First-principles data

| compound | space group | system | method | remark | result | experimental value |
|---|---|---|---|---|---|---|
| Fe2NiAl4 | I4/mmm, no. 139 | - | r²SCAN | - | unscreened plasma energy of free electrons 1.90 eV; least unscreened plasma energy over polarisations 1.79 eV; lowest plasmon 17.87 eV; plasmonic quality −ε1/ε2 at 633 nm 0.33; sunlight absorbed by an opaque piece 40 %; daylight through a 10 nm film 26 % | - |
| TiTaSn4 | I4/mcm, no. 140 | - | r²SCAN | - | resistivity times mean free path along worst axis 20.6 ×10⁻¹⁶ Ω m² | - |
| RbCrV2O7 | P2/c, no. 13 | - | r²SCAN+U and HSE06 | - | strongest infrared line 481 cm-1; strongest infrared line's intensity 1924 km/mol; total infrared intensity 9006 km/mol; highest polar longitudinal frequency 1045 cm-1 | - |
| Ca2Pd3Ga2 | C2/m, no. 12 | - | r²SCAN | - | interband ε2 (0.5 eV) 59; interband ε2 (0.75 eV) 48; interband ε2 (1 eV) 31; interband ε2 (1.25 eV) 23; interband ε2 (1.5 eV) 16; interband ε2 (2 eV) 9.9 | - |
| (10-14)-oriented Ta5W2 surface | R-3m, no. 166 | - | r²SCAN+rVV10 | - | work function 4.19 eV | - |
| Sn6Pb5Si5 | P3m1, no. 156 | keeping the Sn6Ge5Si5 lattice | HSE | - | density of states within about 0.4 eV of the Fermi level 0.147 states/eV per atom | - |
| MgV4O8 | Pm, no. 6 | neutral Mg_V defect (site 4 of 4), 26-atom supercell, referenced to the pure elements | GGA-PBEsol | - | defect formation energy -1.06 eV | - |
| orthorhombic ZnSiN2 | - | biaxial ε_∥ = +1%, (001) plane | r²SCAN+D3(BJ) | - | energy relative to the unstrained cell 3.043 meV/atom; mean in-plane stress, positive in tension 4.717 GPa | - |
| Hf4AlC2S | P-6m2, no. 187 | - | r²SCAN | - | bulk modulus 159 GPa | - |
| pyrite-type MnSe2 | Pa-3 | - | r²SCAN+D4 | - | calculated least direct gap 0.94 eV | - |
| Ba2CaRuO6 | Fm-3m, no. 225 | - | r²SCAN | - | shear modulus 60.2 GPa; Young's modulus 155 GPa; Poisson ratio 0.29; density 5.85 g/cm³; universal anisotropy index 0.17 | - |
| SrIrGe3 | I4mm | (001) surface, ending in half a plane of Sr over Ge and, on the other side, ending in half a plane of Sr over Ir | r²SCAN | - | mean surface energy 1.30 J/m²; mean tensile surface stress averaged over directions 0.7 N/m | - |
| W5Rh6Pt | Immm | - | r²SCAN | - | absorption of a small sphere in water (400 to 700 nm) 8.3 μm²/μm³; absorption of a small sphere in water (700 to 1350 nm) 2.7 μm²/μm³ | - |
| Sc3SeI4Br3 | P3m1, no. 156 | - | r²SCAN+rVV10 | - | energy above hull 28 meV/atom; cohesive energy 4.01 eV/atom; density 4.41 g/cm³; formation energy with spin-orbit coupling -1.668 eV/atom | - |
| RbFe(CO3)2 | R-3 | - | HSE | - | sizes of the largest moments within atomic spheres (Fe) 4.10 μB | - |
| Ga2GeSb | I-42d | - | r²SCAN+rVV10 | - | interband ε2 (0.5 eV) 7.5; interband ε2 (0.75 eV) 3.8; interband ε2 (1 eV) 7.7; interband ε2 (1.25 eV) 9.6; interband ε2 (1.5 eV) 7.1; interband ε2 (2 eV) 2.9 | - |
| HfPt6Zn | P4/mmm, no. 123 | - | r²SCAN | - | wavelength (dip in reflectance) 700 nm; reflectance (dip in reflectance) 52 % | - |
| Cs2SCl4Br2 | I4/mmm, no. 139 | - | HSE | - | lowest optical phonon at the zone centre (negative if imaginary) 37.00 cm⁻¹ | - |
| Sr2ScO3H | I4mm, no. 107 | keeping the Sr2AlO3H lattice | GGA-PBEsol | - | lowest optical phonon at the zone centre (negative if imaginary) 125.1 cm⁻¹; mean electronic relative permittivity 4.314; long-wavelength refractive index (mean over directions) 2.077; birefringence (extraordinary less ordinary index) -0.037 | - |
| Pb4Sn2Se5Te | P3m1 | +1.2% shear strain between [1-100] and [11-20] | PET-OMAD-S (machine-learned potential) | - | energy relative to the unstrained cell 0.324 meV/atom; shear stress 0.306 GPa | - |
| BaTi2O5 | Cmce | - | HSE | - | calculated band gap 4.39 eV | BaTi2O5 (C2): band gap = 3.4 eV (single crystal, optical absorption edge) |
| YCuOSe | P4/nmm, no. 129 | V_Cu defect | r²SCAN with HSE06 band edges | - | transition level above valence band (0/-1) 0.04 eV; transition level below conduction band (0/-1) 2.39 eV | - |
| CdBeSe2 | Pmc2_1, no. 26 | 300 K | r²SCAN | - | lattice thermal conductivity (a) 9.9 W/(m K); lattice thermal conductivity (b) 7.3 W/(m K); lattice thermal conductivity (c) 7.5 W/(m K) | - |
| amorphous Zn66In29Si5 oxide | - | - | r²SCAN+rVV10 | a learned potential made the glass | Cahill-Pohl minimum thermal conductivity at 300 K 0.92 W/(m K); Cahill-Pohl minimum thermal conductivity at high temperature 1.0 W/(m K); longitudinal speed of sound 4.98 km/s; transverse speed of sound 2.46 km/s | - |
| Na2Te2O7 | Imma | - | r²SCAN | - | rms displacement at 298 K (O, a) 0.086 Å; rms displacement at 298 K (O, b) 0.098 Å; rms displacement at 298 K (O, c) 0.089 Å | - |
| a-HfSiAlZrOx (Hf:Si:Al:Zr = 57:27:11:5) | - | - | r²SCAN+rVV10 | a learned potential made the glass | density 6.646 g/cm³; Young's modulus 129.924 GPa; mean coordination of the cations 5.468; mean bond length 1.982 Å; formation energy -3.439 eV/atom | - |
| Na2BaPbO4 | I-42m | - | r²SCAN | - | mean Bader basin volume (Na) 8.7 Å³; mean Bader basin volume (Ba) 25.4 Å³; mean Bader basin volume (Pb) 18.0 Å³; mean Bader basin volume (O) 17.9 Å³ | - |
| orpiment (As2S3) | P21/c | interstitial As | r²SCAN+rVV10 with HSE06 band edges | further charges may be stable; From another starting structure this defect rearranged the whole cell, so a lower form exists, its energies are upper limits, and its levels may be wrong | transition level above valence band (+3/+2) 0.62 eV; transition level below conduction band (+3/+2) 2.10 eV; transition level above valence band (+2/+1) 0.82 eV; transition level below conduction band (+2/+1) 1.90 eV; transition level above valence band (+1/0) 2.53 eV; transition level below conduction band (+1/0) 0.19 eV | - |
| CrGeNbO6 | P4_2nm, no. 102 | - | r²SCAN+U | - | energy of formation -2.45 eV/atom | - |
| MnRuP | P-62m | - | r²SCAN | - | volume 13.4 Å³/atom | - |
| SnPt3O8 | C2/m, no. 12 | - | r²SCAN | - | longitudinal speed of sound in a polycrystal 5.767 km/s; transverse speed of sound in a polycrystal 3.033 km/s; elastic Debye temperature 451.8 K | - |
| wurtzite-stannite Ag2HgSnSe4 | - | Nd_Hg defect | HSE | 4f levels left out | transition level above valence band (+1/0) 0.47 eV; transition level below conduction band (+1/0) 0.00 eV | - |